* Li2CuRe3O12 (space group P-1), compare: mixture: RPBE band gap in RPBE 1.89 eV
* ScCdGe (space group No. 186): DFT-PBEsol density of states within about 0.2 eV of the Fermi level 0.451 states/eV per atom, shear modulus (Hill average) 30.14 GPa, Young's modulus (Hill average) 80.53 GPa, elastic constant C11 117.1 GPa, elastic constant C12 84.20 GPa, elastic constant C13 55.98 GPa
* Mg₂CdZnSe₂S₂ (space group No. 12), 2 + 2 superlattice: revPBE hole mass (harmonic mean over directions) 0.471 m_e
* HfNiGe (space group No. 216): DFT (LDA) mean electron mass 0.60 electron masses
* Gd6CoBi2 (space group P-62m): DFT (r2SCAN) largest atomic moment 7.54 μB, magnetisation 2.16 T, size of the spin polarisation at Fermi level 7 %
* InGaTe₅ (space group No. 82): r2SCAN+rVV10 volume 33.0 Å³ per atom
* FeCo₂Ir (space group No. 225): DFT (r2SCAN) energy of formation -0.06 eV per atom
* delta-UO₃: r2SCAN+U density 6.68 g/cm³ [experiment: density 6.67 g/cm³ (δ, X-ray)]
* RhRu5 (space group P-6m2): DFT-PBE density of states within about 0.2 eV of the Fermi level 0.885 states/eV per atom
* BaHf(BO₃)₂ (space group No. 148): r2SCAN, of the electrons alone, at long wavelengths birefringence 0.136, refractive index 1.794
* NaFeIr₂O₈ (space group No. 13): r2SCAN+U density 7.08 g/cm³
* MnPdO3 (space group R-3): r2SCAN+U density 6.54 g/cm³, energy above competing phases 154 meV/atom
* graphite (C) (space group No. 194): r2SCAN+rVV10 volume 8.7 Å³ per atom [experiment: volume 8.82 Å³/atom (diffraction)]
* CdMg₂Bi₂ (space group No. 164): DFT-PBE density of states within about 0.2 eV of the Fermi level 0.302 states/eV per atom
* WTaGe₂Si₂ (space group No. 99): DFT (r2SCAN) Poisson's ratio (Hill average) 0.169, longitudinal speed of sound in a polycrystal 6.204 km/s, transverse speed of sound in a polycrystal 3.915 km/s, elastic Debye temperature 523.2 K
* 8H-SiC (space group No. 186), started as P63mc (form 1): DFT-PBEsol lowest optical phonon at the zone centre (negative if imaginary) 109.4 cm⁻¹, lattice thermal conductivity across the c axis at 300 K 390.8 W/(m K) [experiment: SiC (α, P63mc): thermal conductivity 510 W/(m K) (single crystal, in the basal plane, 295 K)]